Calculated properties

| Compound | Space group | System | Theory | Remark | Result | measured |
|---|---|---|---|---|---|---|
| rhombohedral intermetallic YCo2Cu | No. 160 | - | r2SCAN meta-GGA | metallic, and in good metals electrons carry most of the heat | Pugh ratio (K/G) 2.53; longitudinal sound velocity 4.87 km/s; shear wave velocity 2.48 km/s; Debye sound velocity v_D 2.77 km/s; Debye temperature 325 K; minimum lattice thermal conductivity κ_min 0.84 W m-1 K-1 | - |
| hexagonal calcium copper phosphide (CaCuP) | No. 194 | - | r2SCAN meta-GGA | - | NN Cu–P separation 2.32 Å; NN Ca–Cu separation 3.04 Å | - |
| A-site-ordered quadruple perovskite Ti4Hg3PbO12 | No. 204 | - | DD-RSH-CAM with spin-orbit coupling | - | computed band-gap energy 3.3 eV | band gap 2.12 eV (cubic A-site-ordered quadruple perovskite, powder, UV-Vis-NIR absorption) |
| orthorhombic cesium tetrathioarsenate | No. 62 | - | r²SCAN+rVV10 | - | formation energy -1.1 eV per atom | - |
| SrTi2SnO6 | I4mm | - | r²SCAN, at 0 K, by one route | - | P_s 107.4 μC/cm² | - |
| tetragonal titanium rhodium zinc germanide (TiRh4Zn2Ge) | No. 123 | -1% biaxial strain parallel to (001) | DFT (PBEsol) | - | computed band-gap energy 0.0 eV | - |
| tetragonal zinc gallium oxide (Zn3GaO4) | No. 121 | - | r2SCAN meta-GGA | - | Zn 3d orbital occupancy per atom 9.9; centre of gravity of the occupied Zn 3d states with respect to the Fermi energy -8.45 eV; Ga 4s orbital occupancy per atom 0.6; centre of gravity of the occupied Ga 4s states with respect to the Fermi energy -8.56 eV; Ga 4p orbital occupancy per atom 0.9; centre of gravity of the occupied Ga 4p states with respect to the Fermi energy -7.88 eV | - |
| rhombohedral Cd2SSe | No. 160 | -1.5% biaxial strain parallel to (0001) | r2SCAN meta-GGA | - | computed band-gap energy 1.1 eV | - |